Computed values

[r2SCAN meta-GGA] molybdenum borocarbide (Mo2BC) (Cmcm, #63): E_f = -0.28 eV atom⁻¹
[r2SCAN meta-GGA] LiScB2C2 (Cmc21, #36): E_f = -0.49 eV atom⁻¹
[r2SCAN+rVV10] GdSbBr6 (R3, #146): E_f = -1.37 eV atom⁻¹
[r2SCAN+U] GaMoF4 (I41md): E_f = -2.31 eV atom⁻¹
[r2SCAN+rVV10] Ba2IrTaSe6 (P-3m1, #164): E_f = -1.36 eV atom⁻¹
[r2SCAN+rVV10] Pd2Ga (Pnma, #62): E_f = -0.66 eV atom⁻¹ [expt.: formation enthalpy -193.2 kJ/mol (powder, direct synthesis calorimetry)]
[SevenNet-l3i5 (machine-learned potential)] Zn2STe (R3m, #160): E_f = -0.57 eV atom⁻¹
[r2SCAN+rVV10] barium zirconium selenide (BaZrSe3) (Cmc21, #36): E_f = -1.89 eV atom⁻¹
[r2SCANh] Ir2Pt7B (R3m, #160): E_f = -0.07 eV atom⁻¹
[r2SCAN meta-GGA] NaNO3 (P-62c): E_f = -0.96 eV atom⁻¹ [expt.: NaNO3 (R-3c): formation enthalpy -467.85 kJ/mol (298 K)]
[r2SCAN meta-GGA] MgRh4ZnBi2 (P4/mmm, #123): E_f = -0.23 eV atom⁻¹
[r2SCAN meta-GGA] CsBa2Ag6 (P6/mmm, #191): E_f = -0.17 eV atom⁻¹
[r2SCAN meta-GGA] CaZnNI (Cmcm): E_f = -1.02 eV atom⁻¹
[r2SCAN+rVV10] PdTeIBr (P-1): E_f = -0.35 eV atom⁻¹
[r2SCAN meta-GGA] VRh2Pd2 (Cmmm, #65): E_f = -0.28 eV atom⁻¹
[GGA-PBE] Na2Cu2TiSe4 (Cm, #8): E_f = -0.86 eV atom⁻¹
[r2SCAN meta-GGA] UCuAs2 (P4/nmm, #129): E_f = -0.68 eV atom⁻¹
[r2SCAN+rVV10] SbIO6 (P312, #149): E_f = -0.68 eV atom⁻¹
[optB86b-vdW] K2MgSbI (P4/nmm, #129): E_f = -0.98 eV atom⁻¹
[GGA-PBEsol] Pd2CuZn (Fm-3m, #225): E_f = -0.40 eV atom⁻¹
[r2SCAN+rVV10] anti-CdI2-type silver subfluoride: E_f = -0.86 eV atom⁻¹ [expt.: formation enthalpy -211 kJ/mol (298.15 K)]
[r2SCAN meta-GGA] BaHf4S8 (R3m, #160): E_f = -1.93 eV atom⁻¹
[r2SCAN meta-GGA] CaBeZnAs2 (P3m1, #156): E_f = -0.74 eV atom⁻¹
[GGA-PBEsol] SiTiN2 (R-3m, #166): E_f = -1.17 eV atom⁻¹